FePS3 (C2/m): calculated and measured properties

Bulk modulus
- lab: 61.1 GPa (low-pressure layered honeycomb phase, monoclinic, synchrotron powder XRD)
- calculated, r²SCAN+rVV10: 36.8 GPa

Density
- lab: 3.1 g/cm³ (X-ray density, X-ray diffraction)
- calculated, r²SCAN+rVV10: 3.14 g/cm³
- calculated, rev-vdW-DF2: 3.271 g/cm³
- calculated, DFT-r2SCAN: 2.98 g/cm³
- calculated, rVV10: 3.094 g/cm³

Volume
- lab: 19.73 Å³/atom (diffraction)
- lab: 19.57 Å³/atom (diffraction)
- calculated, HSEsol: 20.02 Å³/atom
- calculated, rev-vdW-DF2: 18.58 Å³/atom
- calculated, PBE+U: 23.47 Å³/atom
- calculated, DFT-PBE: 22.42 Å³/atom
- calculated, LAK: 20.76 Å³/atom
- calculated, r²SCANh: 20.61 Å³/atom
- calculated, RPBE: 25.89 Å³/atom
- calculated, DFT-r2SCAN: 20.32 Å³/atom
- calculated, DFT-HSE06: 22.43 Å³/atom
- calculated, vdW-DF2: 21.47 Å³/atom
- calculated, r²SCAN0: 20.79 Å³/atom
- calculated, rVV10: 19.64 Å³/atom
- calculated, PBE0: 22.46 Å³/atom
- calculated, revPBE: 27.97 Å³/atom